Formula & Space group & System & Method & Atomic volume [Å^3/atom] & measured \\
\hline
TiV3N4 & Cmmm & no spin & r²SCAN & 8.8 & - \\
Ba₂Al₄Si₃Sn & P4̄m2 & - & HSE06 & 23.2 & - \\
LiBr·2H₂O & P2₁/c & - & r2SCAN+rVV10 & 10.7 & - \\
Hf₄MnGa₃ & Pmm2 & - & r²SCAN & 18.4 & - \\
YHfAg₆ & Pmm2 & - & r²SCAN & 19.0 & - \\
C₁₀H₈N₂S₂ & P2₁/c & - & r2SCAN+D3(BJ)-ATM & 10.7 & volume 10.94 Å³/atom (153 K, diffraction) \\
LiGaPo2 & I-42d & - & r2SCAN+rVV10 & 32.4 & - \\
Al₂GeCl₈ & C2/m & - & r2SCAN+rVV10 & 26.9 & - \\